cinnabar-type mercury selenide [P3$_1$21] / r2SCAN+rVV10 (remark: without LO-TO splitting) / ω$_{max}$(Γ) 221 cm-1; vs experiment: HgSe (F-43m): highest zone-centre phonon = 133 cm⁻¹ (90 K, Raman scattering)
vanadium pentoxide [Cmcm] / r2SCAN+rVV10 / smallest vertical gap to the next band up among states near the conduction band edge 0.08 eV / minimum energy spacing between the highest and second-highest valence bands near the band edge 0.00 eV / mean in-plane effective mass of electrons m$_e$* 0.26 m_e
Nb2AlC MAX phase [P63/mmc] / r²SCAN / spectral width of the hyperbolic region 0.00 eV / chroma 6 / L* colour parameter 72 / a* 6 / CIELAB b* -2 / lowest of the three principal plasma energies 2.41 eV
Na$_2$Ta$_4$W$_5$H$_{11}$ [I4mm] / r²SCAN / density 12.17 g/cm3 / E$_{coh}$ per atom 4.57 eV atom⁻¹ / electronic DOS g(E$_F$) 0.23 per eV per atom
zirconium nitride iodide [P4/nmm] / HSE06 / calculated band gap 2.71 eV
AuAg$_2$In [P$\bar{6}$m2] / r²SCAN / softest optical mode frequency at q = 0 (negative if unstable) 47.29 cm-1 / phonon-limited in-plane resistivity ρ$_{ab}$ at 300 K 8.221 μΩ cm / phonon contribution to the c-axis resistivity at 300 K 8.070 μΩ cm / λ$_e$-ph 0.352 / conduction-electron mean free path at 300 K 14.88 nm
URuB$_4$ [Pbam] / r²SCAN / heat of formation -0.58 eV atom⁻¹
SrBiS$_2$F [P4/nmm], atomically thin sheet, 2-layer stack / MACE-MPA-0+D3(BJ) (machine-learned potential) / energy of cleavage 0.80 J/m²
Zr$_{11}$Te$_8$ [P2/m] / r2SCAN+rVV10 / calculated band gap 0.00 eV
Mg$_3$ScGaO$_6$ [R3m] / SevenNet-l3i5 (machine-learned potential) / Hill shear modulus 57.16 GPa / modulus of elasticity (Hill average) 150.4 GPa / elastic tensor component C$_{11}$ 218.2 GPa / elastic tensor component C$_{12}$ 114.0 GPa / elastic tensor component C$_{13}$ 86.33 GPa / elastic tensor component C$_{33}$ 218.4 GPa
MnCoSi [P4/nmm] / r²SCAN / maximum local magnetic moment 3.61 μB / μ$_{0M}$ 0.00 T / magnitude of the spin polarization at the Fermi level 0.0 % / E(lowest non-FM order) − E(FM) -75.9 meV per magnetic atom; vs experiment: MnCoSi (TiNiSi type, Pnma): ordered moment = 3 μB (for Mn, approximate)
Be(BF$_4$)F [P2$_1$2$_1$2$_1$] / DD-r2SCANH / calculated band gap 15.54 eV
niobium iron antimonide [F$\bar{4}$3m] / r²SCAN / atomic volume 17.3 A^3/atom
TiGe2O6 [P-31m] / r2SCAN+rVV10 / atomic volume 9.5 A^3/atom
Cs2NiPt2Se4 [Fmmm] / r2SCAN+rVV10 / net magnetization 0.00 μB/atom
CrB-type SrGe [Cmcm] / r²SCAN / bulk modulus B$_0$ 42 GPa
modified pyrochlore RbNiCrF$_6$ [Imma] / PBE / atomic volume 15.3 A^3/atom
half-Heusler LiMgP / TPSS / calculated E$_g$^dir 2.694 eV
cesium molybdate [C2/m] / PBE / density 4.14 g/cm3 / E$_{coh}$ per atom 5.03 eV atom⁻¹; vs experiment: Cs2MoO4 (orthorhombic, Pnma): density = 4.36 g/cm³ (ceramic, 298 K, theoretical density from X-ray lattice parameters, powder XRD)
NaScTi$_2$O$_6$ [P2$_1$/m] / HSE06 / calculated lowest direct bandgap 4.26 eV / density 4.17 g/cm3
wülfingite (zinc hydroxide) / r2SCAN+rVV10 / density 3.21 g/cm3 / E$_{compound}$ − E$_{competing}$ phases 8 meV atom⁻¹ / E$_{coh}$ per atom 3.71 eV atom⁻¹; vs experiment: density = 3.05 g/cm³ (orthorhombic, 298 K)
cobalt(III) oxide [Fddd] / r2SCAN+U / shear modulus G 121.5 GPa / modulus of elasticity in tension 301 GPa
La$_2$ZnHfO$_6$ [P2$_1$/c] / r2SCANh / calculated lowest direct bandgap 5.52 eV / bandgap calculated with spin–orbit coupling (SOC) 5.51 eV / density 7.76 g/cm3 / E$_{compound}$ − E$_{competing}$ phases 27 meV atom⁻¹
PrW$_4$C$_4$ [I4/m] / PET-OMat, quasi-harmonic to first order (on a structure that the potential relaxed and DFT didn't) / average linear thermal expansion coefficient at 300 K (machine-learning potential) 6.1 ppm/°C / mean linear thermal expansion coefficient from 300 to 1000 K predicted by a machine-learning potential 7.1 ppm/°C / Grüneisen parameter γ at 300 K (MLIP) 1.35 / axial thermal expansivity along a at T = 300 K using a machine-learned force field 8.8 ppm/°C / α$_b$ (300 K, MLIP) 8.8 ppm/°C / thermal expansion coefficient along the c axis at 300 K from a machine-learned potential 0.6 ppm/°C
ordered CuI$_{0.5}$Br$_{0.5}$ [P$\bar{4}$m2] / PET-OMAD-S (machine-learned potential) / S-wave velocity of the polycrystalline material 1.576 km/s / Debye temperature from elastic wave velocities 183.2 K
CuSc2InS4 [Cmcm] / HSE06 / calculated band gap 0.64 eV
NiCr$_2$TiO$_6$ [R3] / r2SCAN+U / net magnetization 0.40 μB/atom
IrTe$_6$I$_3$ [R$\bar{3}$c] / r2SCAN+rVV10 / atomic volume 34.5 A^3/atom
Fe$_4$Cr$_2$O$_9$ [Cm] / r2SCAN+U / density 4.99 g/cm3
Y$_2$Pd$_2$Pb [P4/mbm] / r²SCAN / atomic volume 22.4 A^3/atom; vs experiment: volume = 21.95 Å³/atom (diffraction)
EuCdSn [P-62m] / r2SCAN+rVV10 / heat of formation -0.64 eV atom⁻¹
CaCu5-type YCu$_5$ [P6/mmm] / PBEsol / phonon-limited in-plane resistivity ρ$_{ab}$ at 300 K 14.28 μΩ cm / phonon contribution to the c-axis resistivity at 300 K 6.306 μΩ cm / λ$_e$-ph 0.247 / conduction-electron mean free path at 300 K 10.18 nm